Simulation summary

Q: What does GGA-PBEsol give for Cs₄Cu₄Te₃Se (No. 8)?
A: The bulk modulus B0 is 14 GPa.

Task: estimate the r²SCAN result for CaMgAuAl (No. 36).
Answer: bulk modulus B0 58 GPa

Task: estimate the r²SCAN result for ScSnF₇ (No. 4).
Answer: bulk modulus B0 39 GPa

Q: What does r²SCAN give for Sc₃Cu₄Si₂ (No. 189)?
A: The bulk modulus B0 is 118 GPa.

Task: estimate the r²SCAN result for La₂AuAl₆Si₄ (No. 166).
Answer: bulk modulus B0 85 GPa

Task: estimate the r²SCAN result for TbRu₂Ge₂ (No. 139).
Answer: bulk modulus B0 148 GPa

Q: What does r2SCAN+U give for AgCu₃O₂ (No. 166)?
A: The bulk modulus B0 is 90 GPa.

Task: estimate the GGA-PBEsol result for ZrMn₄Cu (No. 216).
Answer: bulk modulus B0 223 GPa

Task: estimate the r²SCAN result for LaYCo2Si4 (Pm).
Answer: bulk modulus B0 123 GPa

Task: estimate the r²SCAN result for L12 Co₃Pt.
Answer: bulk modulus B0 208 GPa

Q: What does GGA-PBEsol give for KPbBr3 (Cmcm)?
A: The bulk modulus B0 is 19 GPa.

Task: estimate the r²SCAN result for YAuZn4 (P-6m2).
Answer: bulk modulus B0 102 GPa

Q: What does r2SCAN+rVV10 give for HfTi₂N₄ (No. 63)?
A: The bulk modulus B0 is 273 GPa.

Q: What does PBE0, Reuss's bound, as under hydrostatic pressure give for 2H-MoSe₂?
A: The bulk modulus B0 is 3 GPa.
In experiments on it, the bulk modulus is 45.7 GPa (2H, high-pressure X-ray diffraction).

Task: estimate the r²SCAN result for ScMn₄P₂ (No. 136).
Answer: bulk modulus B0 97 GPa

Task: estimate the r2SCAN+rVV10 result for CsSb₂S₄ (No. 2).
Answer: bulk modulus B0 22 GPa